{"compound": "V2WRh(110) surface", "space_group": "P4/mmm", "system": "6.4 Å thick film", "method": "HSE", "calculated E_gap [eV]": 0.00}
{"compound": "Sr3Zn4", "space_group": "Immm", "method": "r²SCAN", "calculated E_gap [eV]": 0.00}
{"compound": "CrNiIr2", "space_group": "P4/mmm", "method": "r²SCAN", "calculated E_gap [eV]": 0.00}
{"compound": "In2MoO6", "space_group": "Pbcn", "method": "HSE", "calculated E_gap [eV]": 3.25}
{"compound": "ordered Mg0.5Cd0.5Se", "space_group": "Pmn21", "method": "HSE", "calculated E_gap [eV]": 2.38}
{"compound": "LiO", "space_group": "P-62m", "system": "under uniaxial strain of +1% in the [1-100] direction", "method": "PBEsol0", "calculated E_gap [eV]": 4.79, "experiment": "unstrained LiO (P63/mmc): optical gap = 3.0 eV (powder, 295 K, UV/Vis diffuse reflectance)"}
{"compound": "AuNi2IO6", "space_group": "R3", "system": "in the AgNi2IO6 lattice", "method": "HSE", "remark": "doubtful", "calculated E_gap [eV]": 0.00}
{"compound": "Ga2Te5", "space_group": "I4/m", "method": "HSE", "calculated E_gap [eV]": 1.51, "experiment": "Ga2Te5 (I4/m): smallest direct gap = 1.36 eV (film, optical absorption corrected for scattering)"}
{"compound": "BaCoPuO5", "space_group": "C2/c", "method": "HSE", "calculated E_gap [eV]": 1.81}
{"compound": "Y2ZnSe", "space_group": "R-3m", "method": "r²SCAN", "calculated E_gap [eV]": 0.00}
{"compound": "ordered Cd0.5Zn0.5S", "space_group": "I-42d", "method": "r²SCAN", "calculated E_gap [eV]": 1.98}
{"compound": "TaBP2O9", "space_group": "I-4c2", "method": "HSE", "calculated E_gap [eV]": 5.15}
{"compound": "TlScTe2", "space_group": "P63/mmc", "method": "HSE", "calculated E_gap [eV]": 0.52}
{"compound": "Na5AuO2(CO3)", "space_group": "Pmm2", "method": "HSE", "calculated E_gap [eV]": 3.13}
{"compound": "CaCdSe2", "space_group": "R-3m", "method": "DD-PBE0", "calculated E_gap [eV]": 2.37}
{"compound": "SrSiO3", "space_group": "Pm-3m", "method": "r²SCAN", "calculated E_gap [eV]": 3.75}